We ran rVV10 on reedmergnerite (NaSi3BO8) and found that its shear modulus of a randomly oriented polycrystal is 47.6 GPa, its E (polycrystalline average) is 118 GPa, its polycrystalline Poisson's ratio ν is 0.242, its C11 is 213 GPa, its C12 is 16.3 GPa and its C13 is 50.5 GPa.
In experiments on KTaO3 (Pm-3m), the shear modulus is 124 GPa, the Young's modulus is 316 GPa, the Poisson's ratio is 0.27, the C11 is 434.4 GPa (cubic perovskite, single crystal, Brillouin scattering) and the C12 is 103 GPa (cubic, single crystal, 298 K). When perovskite potassium tantalate is calculated with HSE06+D3, the shear modulus of a randomly oriented polycrystal is 142 GPa, the E (polycrystalline average) is 352 GPa, the polycrystalline Poisson's ratio ν is 0.236, the C11 is 497 GPa, the C12 is 84.4 GPa and the C13 is 84.4 GPa.
When Ni3Al (Pm-3m) is measured, the shear modulus is 77.8 GPa (L1_2), the Young's modulus is 203.1 GPa (cubic L12, ceramic, 300 K), the Poisson's ratio is 0.308 (γ', polycrystalline average), the C11 is 230 GPa and the C12 is 147.9 GPa (single crystal, 300 K). When gamma′-Ni3Al [Pm-3m] is calculated with rev-vdW-DF2, the shear modulus of a randomly oriented polycrystal is 89.3 GPa, the E (polycrystalline average) is 232 GPa, the polycrystalline Poisson's ratio ν is 0.297, the C11 is 256 GPa, the C12 is 157 GPa and the C13 is 157 GPa.